Formula  Space group  System  experimental value  Theory  Remark  Result
Sc3Ni2Al7  R-3m  -  -  r²SCAN  -  mean Bader charge (Sc) 1.45 e; mean Bader charge (Ni) -3.37 e; mean Bader charge (Al) 0.34 e
ordered CdTe$_{0.875}$Se$_{0.125}$  F$\bar{4}$3m, #216  Li-on-Cd substitution (Li$_{Cd}$), at (0.62, 0.62, 0.62), Wyckoff 16e, for the growth condition that minimizes the defect's E$_{f}$  -  r²SCAN+rVV10 with HSE06 band edges  -  formation energy with Fermi level at valence band top (charge +1) 1.32 eV; formation energy with Fermi level at valence band top (charge 0) 0.96 eV; formation energy with Fermi level at valence band top (charge -1) 1.04 eV
La2CdO2Se2  P42/nmc  -  -  r²SCAN  -  distance to the next valence band 0.00 eV
SnCdBi$_{2}$S$_{5}$  P3m1, #156  -  -  r²SCAN  -  density 5.94 g/cm³; energy above competing phases 54 meV/atom; cohesive energy 3.10 eV/atom
CeSbOSe$_{2}$  P2$_{1}$/m, #11  -  CeSbOSe2 (P4/nmm): band gap 0.6 eV (powder, diffuse reflectance)  HSE06  -  theoretical band gap 0.00 eV
WGe$_{2}$  P6$_{2}$22, #180  -  WGe2 (MoSi2 type, I4/mmm): density 12.1 g/cm³ (X-ray density, Ge-rich limit of homogeneity range, X-ray powder diffraction)  r²SCAN  -  density 12.09 g/cm³; energy above competing phases 222 meV/atom; cohesive energy 5.02 eV/atom; states at Fermi level 0.21 per eV per atom
Fe$_{4}$CoZnO$_{8}$  R3m, #160  -  Co0.5Zn0.5Fe2O4 (alloy, Fd-3m): saturation moment per atom 0.8286 μB (nanostructure, 4 K, VSM to 10 T)  r²SCAN  the magnetic order is undecided  net magnetic moment 0.93 μB per atom
Sc$_{2}$TeS$_{2}$  Immm, #71  -  -  r²SCAN+rVV10  -  density 3.77 g/cm³; energy above competing phases 25 meV/atom; cohesive energy 5.35 eV/atom
RuCr$_{2}$BaO$_{6}$  C2/m, #12  -  -  r²SCAN+U  -  volume 11.6 Å³ per atom
β-SrCN$_{2}$  -  -  -  r²SCAN  -  shear modulus 13 GPa; Young's modulus 36 GPa
PtCa$_{2}$Ba  Cmcm, #63  -  -  r²SCAN  -  field gradient Vzz (Ba) -5.75 ×10²¹ V/m²; field gradient's asymmetry (Ba) 0.55; quadrupole coupling size (Ba) 32.8 MHz; highest NQR line (Ba) 17.2 MHz; field gradient Vzz (Ca) 1.10 ×10²¹ V/m²; field gradient's asymmetry (Ca) 0.25
monoclinic InSe  C2/m, #12  -  -  r²SCAN+rVV10  -  elastic constant (C44) 17.7 GPa; elastic constant (C55) 27.2 GPa; elastic constant (C66) 25.1 GPa; elastic constant (C15) 0.3 GPa; elastic constant (C25) -14.0 GPa; elastic constant (C35) 7.6 GPa
ZrCuTlSeS$_{2}$  Cmcm, #63  -  -  r²SCAN  -  electron density of states mass 1.8 m_e; effective density of conduction states at 300 K 6.2e+19 per cm³; distance to the next conduction band 0.00 eV; hole mass 0.57 m_e; hole density of states mass 1.2 m_e; effective density of valence states at 300 K 3.3e+19 per cm³
Cd2Si2AsP3  C2  -  -  r²SCAN+rVV10  -  net magnetic moment 0.00 μB per atom
PtVS$_{3}$Se  P3m1, #156  ferromagnetic (0001) sheets with alternating magnetization  -  TM  doubtful: it includes the strain energy of another functional's geometry  energy relative to the ferromagnetic start -1.31 meV per V atom
LaCa$_{3}$As$_{3}$  R3c, #161  -  -  r²SCAN+rVV10  -  bulk modulus 52 GPa